First-principles data

Crystal  Symmetry  Case  Method  Remark  Result  observed
BaIr2O6  P-31m  Ba and Ir on each other's sites, charge: 0  DFT-r2SCAN  ends as another defect, in which an exchanged atom lies far from the site that it was given  energy to exchange two nearby atoms 5.27 eV  -
Hf$_7$ZrO$_{16}$  No. 2  -  DFT-r2SCAN  -  hydrostatic bulk modulus 192 GPa  -
Y$_2$Ti$_3$O$_9$  No. 62  -  DFT-r2SCAN  -  electron mass (along b) 0.74 m_e; electron mass (along a) 1.9 m_e; electron mass (along c) 3.3 m_e  -
K$_3$BAs$_2$  No. 15  potassium vacancy, Wyckoff 4e, fractional coordinates (0, 0.15, 0.25), defect formation energy minimized over allowed chemical potentials  r2SCAN+rVV10 with HSE06 band edges  further charges may be stable  formation energy with Fermi level in mid gap 0.93 eV  -
Mg in place of Si at the interface of GaP on Si(001)  -  1.69×10¹⁴ per cm²  DFT-HSE06  -  segregation energy (from the interior of Si) -1.54 eV; shift of the band offsets (GaP less Si) 0.48 eV  -
InAl$_4$Sb$_5$  No. 82  -  GW (G0W0@r2SCAN)  -  calculated smallest direct gap 2.045 eV  -
La$_3$SnO$_6$  No. 36  -  HSE06 + spin-orbit coupling  -  undoped conductivity over relaxation time (b, 300 K) 2.2 ×10¹⁸ per Ω m s  -
K4ZnP2  R-3m  -  AFQMC on cohesion (with the RPA's size correction)  -  cohesive energy by AFQMC 2.14 eV per atom; share of the cohesive energy that comes from correlation 51 %  -
Sr$_2$Cu$_2$ZrSe$_5$  No. 12  -  r2SCAN shifted to the HSE06 gap  -  refractive index at 589 nm (at 16° from a) 2.98; refractive index at 589 nm (along b) 3.55; refractive index at 589 nm (at 10° from c) 4.57  -
SrCu  R-3m  +0.75% biaxial strain in the (0001) plane  DFT-PBEsol  -  density of states within about 0.2 eV of the Fermi level 0.565 states/eV per atom; mean Fermi velocity 4.789 10⁵ m/s; energy relative to the unstrained cell 0.495 meV/atom; mean in-plane stress, positive in tension 0.542 GPa  -
CoNi$_4$Be$_8$  No. 10  -  DFT-r2SCAN  -  volume 8.5 Å³ per atom  -
MnRhTe  F-43m  -  DFT-r2SCAN  -  volume 19.3 Å³ per atom  -
CdZnSe$_2$  No. 122  -  DFT-HSE06  -  calculated band gap 1.90 eV  CdZnSe2 (alloy, F-43m): band gap = 2.1 eV (experimental value quoted from Adachi's 2009 compilation)
InAl4P4Sb  R3m  -1.5% uniaxial strain along [11-20]  DFT (LDA)  -  volume 22.3 Å³ per atom  -
Cr2MoO8  Cm  -  r2SCAN+U+rVV10  -  net moment 0.00 μB per atom  -
C10H11FINO2  P-1  -  r2SCAN+rVV10  -  bulk over shear modulus 2.09; longitudinal sound speed 3.07 km/s; transverse sound speed 1.66 km/s; mean sound speed 1.85 km/s; Debye temperature 255 K; minimum lattice thermal conductivity 0.76 W/(m K)  -
orthorhombic CuTe(001)/wurtzite-stannite Cu$_2$HgSiSe$_4$(010) interface  -  -  r2SCAN+rVV10 with HSE06 band edges  this method failed a lab check: a barrier's change between two metals on one substrate  electron barrier 0.43 eV; hole barrier 0.61 eV  -
C10H6CaN4O4  I41/amd  -  r2SCAN+rVV10  -  energy of formation -0.51 eV per atom  -
Zr2Pd4GaAl  P-3m1  -  DFT-r2SCAN  -  field gradient Vzz (Zr) -6.92 ×10²¹ V/m²; field gradient's asymmetry (Zr) 0.00; quadrupole coupling size (Zr) 29.4 MHz; highest NQR line (Zr) 8.83 MHz; field gradient Vzz (Ga) 11.0 ×10²¹ V/m²; field gradient's asymmetry (Ga) 0.00  -
scheelite-type dysprosium orthovanadate  -  -  DFT-r2SCAN  4f moments left out  net moment 0.00 μB per atom  -
PdC$_6$N$_2$H$_{18}$Cl$_2$  No. 12  -  r2SCAN+rVV10  -  electron mass (along b) 0.45 m_e; electron mass (at 9° from a) 2.0 m_e; electron mass (at 9° from the normal to the ab plane) 18 m_e  -
BaGeIrO6  P312  -  r2SCAN and HSE06  -  strongest infrared line 496 cm-1; strongest infrared line's intensity 3677 km/mol; total infrared intensity 7363 km/mol; highest polar longitudinal frequency 710 cm-1  -
Zr$_2$TiPt  No. 123  -  DFT-r2SCAN  -  lowest optical phonon at the zone centre (negative if imaginary) 110.3 cm⁻¹  -
Zr$_6$CuTe$_2$  No. 157  substitutional selenium on the tellurium site, 1-in-12 replacement  r2SCAN+SOC  -  density of states within about 0.4 eV of the Fermi level 0.610 states/eV per atom  -